First-principles data

Formula	Symmetry	Case	Method	Magnetic moment [μB/atom]	experimental value
monoclinic Sn₂UK₃Te₆	No. 12	-	r2SCAN+rVV10	0.00	-
trigonal U₂SbN₂	No. 164	-	OFR2	0.60	-
L12 Pt₃Co	-	sheared by +1.2% between the [110] and [001] axes	HSE06	0.81	unstrained Co0.25Pt0.75 (Pm-3m): saturation moment per atom = 0.7 μB
hcp Co	-	-	PBEsol	1.57	saturation moment per atom = 1.7 μB (0 K)
monoclinic Ti₂CuBa₃O₈	No. 12	-	r2SCAN+U	0.07	-
monoclinic RuCuO₄	No. 13	-	r2SCAN	0.17	-
cubic SnAg₇	No. 225	-	r2SCAN	0.00	-
LaCe5N6	C2/m	-	r2SCAN	0.28	-